gamma-titanium aluminide, Mo_Al center, 1-in-16 replacement / r2SCAN+rVV10 / ΔE_sub 0.82 eV
Hf4SbAsP2 in P-6m2 / DFT-r2SCAN / Fermi-level DOS projected onto Hf 5d orbitals (per eV per Hf atom) 0.36 / Fermi-level DOS projected onto Sb 5s orbitals (per eV per Sb atom) 0.007 / Fermi-level DOS projected onto Sb 5p orbitals (per eV per Sb atom) 0.037 / Fermi-level DOS projected onto As 4s orbitals (per eV per As atom) 0.004 / Fermi-level DOS projected onto As 4p orbitals (per eV per As atom) 0.028 / Fermi-level DOS projected onto P 3p orbitals (per eV per P atom) 0.023
β′-lithium zirconium phosphate / DFT-r2SCAN / hole effective mass at 4° from the a axis 6.6 m₀ / hole mass 4° off the ab-plane normal 9.5 m₀ / hole mass along the b-axis 15 m₀
perovskite YRuO3 / DFT-r2SCAN / maximum local magnetic moment 0.58 Bohr magnetons / saturation magnetisation μ_0M_s 0.00 T / energy advantage of parallel spin alignment over the best alternative arrangement -9 meV per magnetic atom [expt.: ordered moment 0.33 μB (for Ru, 1.7 K, neutron powder diffraction)]
FeInF6 in R-3 / r2SCAN+U / one-dimensional rms displacement of Fe atoms at 298 K 0.085 angstrom / one-dimensional rms displacement of In atoms at 298 K 0.086 angstrom / one-dimensional rms displacement of F atoms at 298 K 0.120 angstrom
SrPdTeO6 in #163 / r2SCAN+rVV10 / heat of formation -1.57 eV atom⁻¹
In(101) on Li3PO4(110) (lithiophosphate structure) / r2SCAN+rVV10 with HSE06 band edges / n-type Schottky barrier height 4.18 eV
Sr2ScGaS5 in #36 / DFT-r2SCAN / distance to the convex hull 13 meV atom⁻¹ / E_coh 4.77 eV atom⁻¹ / density 3.62 g/cm3
MoSi2-type Au2Al in I4/mmm / mBEEF / average volume per atom 15.9 A^3/atom
K3Ta2AsSe11 in #9, r2SCAN+rVV10 optimized structure / r2SCAN0 / calculated smallest valence-to-conduction band separation at the same k-point 2.84 eV
SrYAgSTe2 in #63, neutral V_Y center, cell size N_atoms = 36 / DFT-r2SCAN (remark: doubtful: the cell, or its vacuum, may be too small for this result) / net spin magnetization integrated over the cell 0.000 Bohr magnetons / largest local spin magnetic moment μ_spin 0.000 Bohr magnetons
strontium molybdate(IV) in #2 / r2SCAN+U and HSE06 / high-frequency dielectric constant ε∞ 8.55 / ionic dielectric constant ε_ion 16.2 / RI 2.92 / double refraction 0.976 / reflectivity below the band gap 0.241 / electronic polarizability 11.0 Å³ per formula unit
Cu6Au5Ga in #65 / DFT-r2SCAN / resistivity–mean free path product along the worst axis 9.99 ×10⁻¹⁶ Ω m²
sodium aluminum molybdate in #164 / DFT-PBEsol / lowest ω_opt(Γ) (< 0 if imaginary) 47.85 cm-1 / ⟨ε∞⟩ 3.300 / long-wavelength index of refraction (isotropic average) 1.817
LuVO4(110) with an InBi(001) overlayer / r2SCAN+rVV10 with HSE06 band edges (remark: this method failed a lab check: a barrier's change between two metals on one substrate) / n-type Schottky barrier height 0.50 eV / p-type Schottky barrier height 3.92 eV
Cs2TlGeTe4 in #5 / DFT-HSE06 / calculated band gap Eg 0.77 eV